Calculations on SrCr2As2 (space group I4/mmm) with DFT (r2SCAN) yield a volume of 20.9 Å³/atom. With r2SCAN+rVV10, we obtain for Fr2RbAsCl6 (space group Fm-3m) a volume of 33.9 Å³/atom. With DFT (r2SCAN), we obtain for Sr3Cu4Au2 (space group C2/m) a volume of 23.2 Å³/atom. With DFT (r2SCAN), we obtain for CoNi2 (space group P-3m1) a volume of 10.6 Å³/atom. With DFT (r2SCAN), we obtain for Pt2RhAuZn2 (space group I4/mmm) a volume of 14.6 Å³/atom. With r2SCAN+rVV10, we obtain for chalcopyrite CuAlTe2 a volume of 27.1 Å³/atom. Calculations on ZnIn2O4 (space group Pnma) with DFT (r2SCAN) yield a volume of 12.9 Å³/atom. With r2SCAN+rVV10, we obtain for Ge3SbTe6 (space group P21/m) a volume of 29.5 Å³/atom. Calculations on CaFe4O6 (space group Cmcm) with r2SCAN+U yield a volume of 10.6 Å³/atom. When CaFe4O6 (Cmcm) is measured, the volume is 10.61 Å³/atom (diffraction). With DFT (r2SCAN), we obtain for KGaNpO5 (space group C2/c) a volume of 15.5 Å³/atom. Calculations on Ti3V3MoFe (space group R-3) (2/2 superlattice) with DFT (r2SCAN) yield a volume of 14.3 Å³/atom. Calculations on Ag3Cu (space group Pm-3m) with DFT-PBEsol yield a volume of 15.4 Å³/atom. Calculations on CsRh5S8 (space group C2/m) with DFT (r2SCAN) yield a volume of 19.1 Å³/atom. With DFT-PBEsol, we obtain for GaTaO4 (space group P1) a volume of 10.8 Å³/atom. With GFN1-xTB (tight binding), we obtain for NiAs-type AlP (space group P63/mmc) (-2.25% biaxial strain in the (11-20) plane) a volume of 17.2 Å³/atom. With DFT (r2SCAN), we obtain for LaWBO6 (space group P21) a volume of 12.8 Å³/atom. Calculations on Y2Pd3ZnSi4 (space group P-4m2) with hybrid DFT (HSE06) yield a volume of 17.0 Å³/atom. Calculations on ZrSn2S4Se2 (space group P3m1) (under 4 GPa) with r2SCAN+D3(BJ) yield a volume of 21.7 Å³/atom. Calculations on GeAs2S2Te2 (space group Pmm2) with DFT (r2SCAN) yield a volume of 25.7 Å³/atom. With DFT (r2SCAN), we obtain for CaLaMg4Ir2 (space group Amm2) a volume of 22.6 Å³/atom. With r2SCAN+rVV10, we obtain for Na2BaPuBr8 (space group P2/m) a volume of 34.6 Å³/atom. Calculations on InAlSb2 (space group R3m) with DFT (LDA) yield a volume of 31.0 Å³/atom. With r2SCAN+U+rVV10, we obtain for Fr3Fe2Cl9 (space group P63/mmc) a volume of 29.5 Å³/atom. With DFT (r2SCAN), we obtain for Cr4ZnC2P (space group P-6m2) a volume of 11.5 Å³/atom. With PET-OMAD-S (machine-learned potential), we obtain for Cd3SeTe2 (space group Immm) a volume of 25.5 Å³/atom. Calculations on Pt2AlSi (space group P4mm) with DFT (r2SCAN) yield a volume of 14.7 Å³/atom. With DFT-PBEsol, we obtain for CaZnAl2 (space group R-3m) a volume of 21.4 Å³/atom. With DFT-PBEsol, we obtain for NpH3 (space group P-3m1) (biaxial ε_∥ = +1.2%, (0001) plane) a volume of 9.4 Å³/atom. With r2SCAN+U, we obtain for Ba2CuO3 (space group Immm) a volume of 17.1 Å³/atom. Calculations on MgTi2O4 (space group Cmcm) with DFT-PBEsol yield a volume of 9.6 Å³/atom. Calculations on Tl3AcBi2Te6 (space group C2/m) with r2SCAN+rVV10 yield a volume of 36.4 Å³/atom. Calculations on NdGaO3 (space group Pnma) with DFT (r2SCAN) yield a volume of 11.6 Å³/atom. As measured, it has a volume of 11.44 Å³/atom (diffraction).